Simulation summary

formula  space group  case  functional  calculated band gap [eV]  observed
monoclinic Na2YCuSe3  P2_1/m  -  HSE  1.8  -
Bi2O3  C2/m  -  DD-r²SCANH with spin-orbit coupling  2.6  Bi2O3 (α): band gap = 2.85 eV (indirect)
L10 TiGa  -  using the TiAl cell parameters  DFT-LDA  0.0  -
cubic AuGa  P2_13  -  r²SCAN  0.0  AuGa (Pnma): band gap = 0 eV (a metal, no gap)